Crystal & Space group & System & Theory & Remark & Result & observed \\
\hline
ThP & Fm-3m & - & PBEsol + spin-orbit coupling & - & relative increase in electrical resistivity with temperature at 300 K 0.37 % per K; resistivity ρ at T = 77 K 1.9 μΩ·cm; resistivity of a 8 nm nanowire along the most favorable of the three axes at 300 K 21 μΩ·cm; 300 K current-weighted mean free path of conduction electrons 9.8 nm; Drude momentum relaxation time at 300 K 13 fs; electronic contribution to the thermal conductivity at 300 K (Wiedemann–Franz law) 59 W/(m·K) & - \\
Na2BSO4F3 & P-1, no. 2 & - & r2SCAN meta-GGA & - & Na-projected ⟨ωph⟩ 177 cm-1; B-projected ⟨ωph⟩ 890 cm-1; S-projected ⟨ωph⟩ 689 cm-1; O-projected ⟨ωph⟩ 526 cm-1; F-projected ⟨ωph⟩ 360 cm-1 & - \\
HfZr2Ru3 & P4/mmm, no. 123 & - & r2SCAN meta-GGA & - & ρ0 × λ (∥ c) 21.13 10⁻¹⁶ Ω m² & - \\
AlMoO4 & Cmmm, no. 65 & - & Boltzmann equation in r²SCAN+U & - & coherence fraction κC/κL at 300 K (r2SCAN+U, BTE) 1.93 %; average frequency-normalised phonon broadening at 300 K at the r2SCAN+U level 1.6 % & - \\
VMoO3 & R3c, no. 161 & - & r2SCAN meta-GGA & - & density 6.12 g/cm³; energy relative to competing phases 52 meV atom⁻¹; cohesive energy (E_coh) 5.99 eV atom⁻¹ & - \\
Ga8BiAs7 & F-43m & neutral Bi vacancy, Bi-rich & r2SCAN meta-GGA & - & defect formation energy 2.01 eV & - \\
monoclinic HfO2 & - & calcium incorporated on the hafnium sublattice paired with strontium incorporated on the hafnium sublattice & HSE06 hybrid DFT & the host may rearrange around Ca_Hf–Sr_Hf(-2) & net magnetic moment of the defect with charge -2 0 Bohr magnetons & - \\
La2CoPtGe4 & Amm2, no. 38 & - & r2SCAN meta-GGA & - & DOS at EF with SOC 0.41 per eV per atom & - \\
SrY2Te4(111) slab & P2/m, no. 10 & - & r²SCAN+rVV10 & - & VBM depth below vacuum 5.15 eV & - \\
Ag2ZnIn & I4/mmm & (100) surface, 6.2 Å film & GAM & doubtful & DOS near EF (about ±0.2 eV) 0.477 states/eV per atom & - \\
Cr3CoN & Cmcm, no. 63 & - & r2SCAN meta-GGA & - & shear modulus μ 77.6 GPa; Young modulus 192 GPa; Poisson's ratio 0.24; density 6.89 g/cm³; inverse volume compressibility 122 GPa & - \\
laitakarite (Bi4Se3) & - & hole-type charge carriers & HSE06 + spin-orbit coupling & - & thermoelectric power at 900 K and a carrier density of 1e+18 cm⁻³ -73 μV K⁻¹; thermoelectric power at 900 K and a carrier density of 1e+19 cm⁻³ -72 μV K⁻¹; thermoelectric power at 900 K and a carrier density of 1e+20 cm⁻³ -52 μV K⁻¹; thermoelectric power at 900 K and a carrier density of 1e+21 cm⁻³ 41 μV K⁻¹ & - \\
La5YAu6 & Immm & - & r2SCAN meta-GGA & - & Re(ε) at 633 nm -5.1; imaginary part of the dielectric function at 633 nm 17 & - \\
TiNbB4 & P6/mmm, no. 191 & - & r2SCAN meta-GGA & - & NN B–B separation 1.77 angstrom; distance between the nearest titanium and boron atoms 2.37 angstrom; distance between the nearest niobium and boron atoms 2.45 angstrom & - \\
LaAuCd2 & Cmcm, no. 63 & - & r2SCAN meta-GGA & - & interband ε2 at 0.5 eV 63; interband ε2 at 0.75 eV 38; interband ε2 at 1 eV 25; interband ε2 at 1.25 eV 26; interband ε2 at 1.5 eV 27; interband ε2 at 2 eV 24 & - \\
Cs3YF7 & Cm, no. 8 & - & r2SCAN meta-GGA & - & formation energy per atom -3.25 eV atom⁻¹ & - \\
TiWMn2 & P4/mmm, no. 123 & - & r2SCAN meta-GGA & - & unscreened free-carrier plasma energy ħω_p 4.13 eV; smallest principal Drude plasma energy ħω_p 3.83 eV; position of the lowest plasmon resonance 17.00 eV; solar energy absorption of an opaque layer 41 %; T_vis of a 10 nm film 9 %; width of the hyperbolic region 0.00 eV & - \\
Pt2ScO6 & P-31m, no. 162 & - & r2SCAN meta-GGA & - & density of states at the Fermi level 0.48 per eV per atom & - \\
NaSbS2 & C2/c & - & r²SCAN+rVV10 & - & computed bandgap energy 1.35 eV & NaSbS2 (monoclinic, C2/c): band gap 1.73 eV (powder, 300 K, UV-Vis diffuse reflectance) \\
Sc4SbN3 & P63/mmc, no. 194 & - & HSE06 hybrid DFT & - & computed SOC-corrected band gap 0.00 eV & - \\
Zr4Ta2Ge3C3 & C2/c, no. 15 & - & r2SCAN meta-GGA & - & DOS at EF with SOC 0.39 per eV per atom & - \\
NbO2Br & Pnma & - & r²SCAN+rVV10 & - & electron effective mass me* along the c direction 0.42 m_e; electron mass parallel to the b-axis 0.66 m_e; electron effective mass along a 8.9 m_e & - \\
Cs2SnTe2Se & C2/m & - & r²SCAN+rVV10 & - & Pugh's ratio B/G 2.11; longitudinal wave velocity 2.01 km s⁻¹; sound velocity vT (shear mode) 1.09 km s⁻¹; mean acoustic wave velocity 1.21 km s⁻¹; Debye temperature θD 102 K; lower limit of lattice thermal conductivity 0.19 W/(m·K) & - \\
MnInCl3 & C2/m, no. 12 & - & HSE06 hybrid DFT & - & computed lowest direct bandgap 3.42 eV & - \\